| crystal | space group | system | method | remark | result | experimental value |
|---|---|---|---|---|---|---|
| RhPd2Al2 | Cmmm, No. 65 | - | r2SCAN meta-GGA | - | real dielectric function ε1(633 nm) -4.5; absorptive part ε2 of the complex permittivity for 633 nm light 14 | - |
| Ta3Nb4V | P4/mmm | - | r2SCAN meta-GGA | - | avg. Bader charge (Ta) -0.12 e; avg. Bader charge (Nb) 0.05 e; avg. Bader charge (V) 0.17 e | - |
| ScHf3Ni12 | P4/mmm, No. 123 | - | r2SCAN meta-GGA | - | total DOS at the Fermi energy calculated with SOC 0.25 per eV per atom; binding energy per atom relative to free atoms (SOC included) 5.27 eV atom⁻¹ | - |
| ilmenite NaBiO3 | R-3 | electrons | HSE06 with spin–orbit coupling | - | maximum S²σ/τ at 300 K 2.6 ×10¹⁰ W/(m K² s); maximum S²σ/τ at 600 K 7.1 ×10¹⁰ W/(m K² s); maximum S²σ/τ at 900 K 13 ×10¹⁰ W/(m K² s) | - |
| Y3Zn2CdIn6 | C2/m, No. 12 | - | HSE06 hybrid DFT | - | N(E) within ~0.4 eV of EF 0.298 states/eV per atom; frequency of the highest optical mode at Γ in the computed cell 186.3 cm^-1; mixing enthalpy with respect to P4/mmm YZnIn2 and P4/mmm YCdIn2 2.822 meV atom⁻¹ | - |
| Pr2HfN2S2 | I4/mmm, No. 139 | - | DFT (PBEsol) | - | mass density 7.481 g/cm³; mean nearest-neighbor separation 2.380 angstrom; a-axis lattice constant 4.167 angstrom; c 14.13 angstrom; mean distance between the praseodymium site and the 14 closest atoms 3.046 angstrom | - |
| barium iodate | C2/c, No. 15 | - | r2SCANh, of the electrons alone, at long wavelengths | - | birefringence Δn 0.153; index of refraction 1.768 | - |
| Y2MgCoC | P4/mmm, No. 123 | - | r2SCAN meta-GGA | - | stiffness matrix element C11 180 GPa; stiffness matrix element C12 16.9 GPa; stiffness matrix element C13 37.3 GPa; stiffness matrix element C33 238 GPa; stiffness matrix element C44 57.0 GPa; stiffness matrix element C66 21.9 GPa | - |
| BeZn4S4Te | R3m | -3.6% uniaxial strain along [11-20], other dimensions held | HSE06 hybrid DFT | - | mean nearest-neighbor separation 2.283 angstrom; min. Be–1NN distance 2.071 angstrom; d_max from Be to its first coordination shell 2.322 angstrom | - |
| dysprosium orthovanadate | I41/amd, No. 141 | - | DFT (PBEsol) | - | volume 13 Å^3/atom | volume 13.42 Å³/atom (diffraction) |
| Zr6C5 | C2/m, No. 12 | - | DFT (PBEsol) | - | min. optical phonon freq. at Γ (imag. as negative) 185.1 cm^-1 | - |
| Cs3Tm(PO4)2 | P-3m1, No. 164 | - | r2SCAN meta-GGA | - | O 2p PDOS per atom integrated over occupied states 5.1; DOS-weighted average of E − E_VBM over occupied O 2p states -2.28 eV | - |
| LaPtBi2 | P4/nmm, No. 129 | - | r2SCAN meta-GGA | - | min. optical phonon freq. at Γ (imag. as negative) -52.33 cm^-1 | - |
| olivine cadmium orthogermanate | - | - | SCAN | - | a-axis lattice constant 11.172 angstrom; lattice parameter b 6.585 angstrom; c 5.217 angstrom | a = 11.12, b = 6.57, c = 5.19 Å (diffraction, on the paper's own axes) |
| (0001) PtGa surface | P6/mmm, No. 191 | - | r2SCAN meta-GGA | - | γ_surf 1.1 J m-2 | - |
| Ca6SnO8 | Fm-3m | - | r2SCAN meta-GGA | - | pressure derivative of the band gap 37.2 meV/GPa; computed dE_g/d ln V -4.03 eV; computed change in the smallest direct energy gap per unit volumetric strain -4.03 eV; bulk modulus B 108 GPa | - |
| Mn3Au11 | C2/m | (20-1) surface, ending in half a plane of Au over Au, Au, Au and Mn | r2SCAN meta-GGA | - | out-of-plane displacement of outer gold atoms (positive away from the slab centre) -0.17 angstrom | - |
| NbVO5 | P4/nmm | electrons | HSE06 with spin–orbit coupling | - | absolute Seebeck coefficient S(T = 600 K) at doping level N = 1e+18 cm⁻³ -662 uV/K; absolute Seebeck coefficient S(T = 600 K) at doping level N = 1e+19 cm⁻³ -464 uV/K; absolute Seebeck coefficient S(T = 600 K) at doping level N = 1e+20 cm⁻³ -268 uV/K; absolute Seebeck coefficient S(T = 600 K) at doping level N = 1e+21 cm⁻³ -87 uV/K | - |
| Na2MgBr2Cl2 | I4/mmm, No. 139 | - | HSE06 hybrid DFT | - | volume 26 Å^3/atom | - |
| Hf2Si | I4/mcm | - | RPBE | - | RPBE adsorption energy of H -0.88 eV | - |
| Y4Te3Se4 | C2/m | - | r2SCAN with spin–orbit coupling | - | thermopower S (undoped, best-conducting direction, 900 K) -852 uV/K; Seebeck coefficient α without doping (second most conductive axis, T = 900 K) 723 uV/K; Seebeck coefficient S of the undoped material at 900 K along the principal axis of lowest conductivity 493 uV/K | - |
| LuTa3O9 | Pnma, No. 62 | T/K = 300 | r2SCAN meta-GGA | - | phonon frequency below which 50% of the heat is carried 63 cm^-1; phonon frequency below which 90% of the heat is carried 189 cm^-1 | - |
| MgGaAlS3Te | P1 | - | DFT (PBEsol) | - | B0 38 GPa | - |
| Ba2PdO3 | Immm, No. 71 | - | HSE06 with spin–orbit coupling | - | undoped a-axis Seebeck coefficient at 900 K 611 uV/K; Seebeck coefficient along b at zero doping and T = 900 K -804 uV/K; intrinsic Seebeck coefficient along the c axis at 900 K -1016 uV/K | - |
| C12H20CoN6O8S2 | C2/m, No. 12 | - | r2SCAN+rVV10 | - | electric field gradient Vzz at Co 11.8 ×10²¹ V/m²; (Vxx − Vyy)/Vzz at the Co site 0.74; absolute value of eQV_zz/h at the cobalt nucleus 120 MHz; highest Co NQR frequency 24.3 MHz; electric field gradient Vzz at S 21.4 ×10²¹ V/m²; (Vxx − Vyy)/Vzz at the S site 0.11 | - |
| HfRuRh2B | P4/mmm, No. 123 | - | r2SCAN meta-GGA | - | ωp 3.52 eV; root-mean-square Fermi velocity 3.22 ×10⁵ m/s; ρ0λ product 13.7 ×10⁻¹⁶ Ω m²; min. plasma freq. 3.08 eV; max. plasma freq. 4.27 eV; ρλ product along the best axis 9.54 ×10⁻¹⁶ Ω m² | - |
| Zn3Ta2O8 | C2/c, No. 15 | - | r2SCAN0 | - | ion-clamped dielectric constant 3.67; frequency of the softest optical mode at the Brillouin-zone center 72 cm^-1; highest zone-centre phonon wavenumber with the longitudinal-optical (LO) correction 858 cm^-1 | - |
| Sb4Se3S3 | Pmc21, No. 26 | selenium vacancy, Wyckoff position 2a (0, 0.05, 0.69) | r2SCAN+rVV10 with HSE06 band edges | further charges may be stable | zero-phonon transition energy for electron capture by the q = +1 defect 0.75 eV; structural relaxation energy after a defect of charge +1 captures an electron 0.63 eV; mean phonon energy Eph for capture of an electron by the +1 charge state 10 meV; HR factor S, lower limit (e⁻ capture, charge state +1) 65.1; classical CC-diagram barrier to nonradiative electron trapping by a defect of charge +1 0.01 eV | - |
| LiTlNd2Mo4O16 | C2/c, No. 15 | lithium vacancy, at the allowed chemical potentials that minimize its formation energy | r2SCAN with HSE06 band edges | further charges may be stable | formation energy with the Fermi level at midgap 0.42 eV | - |
| (0001) V8Co surface | R-3, No. 148 | - | r2SCAN meta-GGA | - | electron work function 3.7 eV | - |
| Cs2PbPuSe4 | P2/m | - | r2SCAN+rVV10 | - | Pu 5f PDOS per atom integrated over occupied states 5.1; DOS-weighted average of E − E_VBM over occupied Pu 5f states -1.43 eV; Se 4p PDOS per atom integrated over occupied states 4.7; DOS-weighted average of E − E_VBM over occupied Se 4p states -1.79 eV | - |
| In2Se | P63/mmc | (0001) surface, 16.9 Å film | r2SCAN-L | - | N(E) within ~0.2 eV of EF 0.291 states/eV per atom | - |